First-principles data

formula & symmetry & system & observed & functional & remark & result \\
\hline
amorphous B$_2$O$_3$ on top of SiGe & - & - & - & r2SCAN with hybrid band edges & a learned potential made the glass; this method failed its lab check & electron barrier 4.162 eV; hole barrier 5.341 eV \\
Au2 Te3 Y1 & C2/m & - & - & r2SCAN+rVV10 & - & mean Bader basin volume (Y) 15.5 Å³; mean Bader basin volume (Au) 25.1 Å³; mean Bader basin volume (Te) 35.2 Å³ \\
orthorhombic BaTiO$_3$(100) contacted by RuO$_2$(110) & - & - & - & r2SCAN+rVV10 with HSE06 band edges & this method failed a lab check: a barrier's change between two metals on one substrate & electron barrier 1.69 eV; hole barrier 1.83 eV \\
C2 Co2 La3 N3 & I4/mmm & - & - & DFT (r2SCAN) & - & states at the Fermi level 0.27 per eV per atom \\
SiGe(110)/Hf$_5$Ge$_3$ interface & - & - & - & DFT (r2SCAN) & - & interface energy 0.78 J/m² \\
PbBi2Nb2O9 & I4/mmm & - & - & DFT (r2SCAN) & - & energy above hull 29 meV/atom; cohesive energy 5.40 eV/atom; density 8.38 g/cm³; formation energy with spin-orbit coupling -2.037 eV/atom \\
Cu2 Na4 P1 Sb1 & Amm2 & - & - & DFT (PBEsol) & - & volume 21.6 Å³/atom \\
Cd1 Cs3 H5 & I4/mcm & - & - & DFT (r2SCAN) & - & field gradient Vzz (Cd) -2.02 ×10²¹ V/m²; field gradient's asymmetry (Cd) 0.00 \\
As1 La2 Sn1 & Cmcm & - & - & r2SCAN+rVV10 & - & shear modulus 35.2 GPa; Young's modulus 89.3 GPa; Poisson ratio 0.27; density 6.35 g/cm³; hydrostatic bulk modulus 64.8 GPa; universal anisotropy index 0.97 \\
As4 Be4 Ca1 Yb1 & P$\bar{3}$m1 & temperature: 300, grain: 50 & - & Boltzmann equation in PET-OMat, on a structure that the potential relaxed and DFT didn't & - & mean lattice thermal conductivity at 300 K by the Boltzmann equation in a learned potential 9.07 W/(m K); lattice thermal conductivity in its best direction at 300 K by the Boltzmann equation in a learned potential 12.12 W/(m K); lattice thermal conductivity in its worst direction at 300 K by the Boltzmann equation in a learned potential 2.96 W/(m K); ratio of the best direction's lattice thermal conductivity to the worst's at 300 K by the Boltzmann equation in a learned potential 4.10; mean lattice thermal conductivity with one isotope of each element at 300 K by the Boltzmann equation in a learned potential 9.13 W/(m K); mean width of the phonons, as a share of their frequency, at 300 K by the Boltzmann equation in a learned potential 0.79 % \\
SrCaMg4Al4N8 & P1 & +2.25% biaxial strain in the (001) plane & - & vdW-DF2 & - & volume 13.2 Å³/atom \\
K2 Mg2 S2 Se1 & C2/m & - & - & r2SCAN+rVV10 & - & electron mass (at 13° from the normal to the ab plane) 0.29 m_e; electron mass (at 13° from a) 0.36 m_e; electron mass (along b) 0.37 m_e \\
Ni1 Si1 Sr1 & P4/nmm & +1% biaxial strain parallel to (001) & - & MS-PBEl & - & density of states within about 0.2 eV of the Fermi level 0.631 states/eV per atom; energy relative to the unstrained cell 1.659 meV/atom; mean in-plane stress, positive in tension 0.922 GPa \\
Co2 Hf2 Zn3 & C2/m & - & - & DFT (r2SCAN) & - & nearest neighbours (Co–Co) 2.19 Å; nearest neighbours (Co–Zn) 2.40 Å; nearest neighbours (Hf–Co) 2.58 Å \\
Cd1 Cu2 Ge1 Se2 Te2 & Fmm2 & Vac$_{\mathrm{Te}}$ center, at the defect's most favorable μ limit & - & r2SCAN+rVV10 with HSE06 band edges & further charges may be stable & formation energy with Fermi level at valence band top (charge 0) 1.48 eV \\
C2 Ge1 Sc4 Sn1 & P$\bar{6}$m2 & - & - & DFT (r2SCAN) & - & bulk modulus 105 GPa \\
Zr4MoPd & P4/mmm & - & - & MACE-MPA-0 (machine-learned potential) & - & bulk modulus 127 GPa \\
amorphous Nb$_{20}$Ta$_{4.2}$Ga$_3$Ti$_{2.7}$O$_{70.2}$ & - & - & - & r2SCAN+rVV10 & a learned potential made the glass & density 4.560 g/cm³; Young's modulus 71.206 GPa; mean coordination of the cations 5.489; mean bond length 1.949 Å; formation energy -2.827 eV/atom \\
Cd1 Cl1 H1 S1 & P6$_3$mc & - & - & hybrid DFT (HSE06) & - & calculated band gap 3.68 eV \\
B1 H1 Na2 O3 & Pnma & temp. 300 K & - & DFT (r2SCAN) & - & median speed (heat carriers along the best direction) 2.3 km/s \\
O8 Ru2 Sr1 & R$\bar{3}$ & (01$\bar{1}$2)-oriented surface, top layer O, then O, Ru, O, O and Sr & - & DFT (r2SCAN) & - & surface energy 0.32 J/m2 \\
hafnium zirconate (HfZrO$_4$) & P$\bar{1}$ & Vac$_{\mathrm{O}}$ center, 2i site at (0.43, 0.17, 0.34) & - & hybrid DFT (HSE06) & further charges may be stable & transition level above valence band (+2/+1) 3.63 eV; transition level below conduction band (+2/+1) 1.80 eV; transition level above valence band (+1/0) 4.11 eV; transition level below conduction band (+1/0) 1.32 eV \\
Ga1 Mn3 Se8 V1 & R3m & - & - & DFT (r2SCAN) & - & rms displacement at 298 K (Mn, c) 0.114 Å; rms displacement at 298 K (Mn, perpendicular to c) 0.105 Å; rms displacement at 298 K (Ga, c) 0.098 Å; rms displacement at 298 K (Ga, perpendicular to c) 0.109 Å; rms displacement at 298 K (V, c) 0.098 Å; rms displacement at 298 K (V, perpendicular to c) 0.146 Å \\
gallium monoarsenide (GaAs) & - & vacancy-assisted diffusion of substitutional scandium on gallium sites, -3 charge state & - & hybrid DFT (HSE06) & this method missed its lab check & migration barrier (in all three dimensions) 2.07 eV \\
Cs1 Fe1 I1 O6 & P312 & at 5 gigapascals & - & mBJ & - & largest spin moment on one atom 1.652 μB; median energy of the optical transitions 7.045 eV \\
Hf1 Ir1 & Cmcm & - & - & DFT (r2SCAN) & - & reflectance (450 nm) 44 %; reflectance (550 nm) 49 %; reflectance (633 nm) 52 %; reflectance (650 nm) 52 % \\
amorphous In$_{19.6}$Zn$_{10.4}$Sn$_{10}$O$_{59.9}$ & - & - & - & r2SCAN+rVV10 & a learned potential made the glass; this method failed its lab check; its conductivities tend to be low & Allen-Feldman thermal conductivity (600 K) 0.874 W/(m K) \\
Cd1 Mg4 S5 & I$\bar{4}$m2 & mobile electrons & - & r2SCAN + spin-orbit coupling & - & highest power factor over relaxation time (300 K) 2.2 ×10¹⁰ W/(m K² s); highest power factor over relaxation time (600 K) 5.6 ×10¹⁰ W/(m K² s); highest power factor over relaxation time (900 K) 9.0 ×10¹⁰ W/(m K² s) \\
O22 Pb18 Ti1 Zr1 & I4 & (112)-oriented surface & - & r2SCAN+rVV10 & may be polar & surface energy 0.61 J/m2 \\
orthorhombic perovskite cupric selenite & - & - & saturation moment per atom 0.16 μB (powder, SQUID magnetometry in 1 T) & r2SCAN + spin-orbit coupling & - & spin magnetisation 0.20 T \\
C1 Mo3 N3 Ti1 & Pm$\bar{3}$m & - & - & HSEsol & - & volume 9.6 Å³/atom \\
wolframite-type scandium orthotantalate & - & (010)-oriented surface, top layer 2 O, then Sc & - & DFT (r2SCAN) & - & surface energy 1.05 J/m2 \\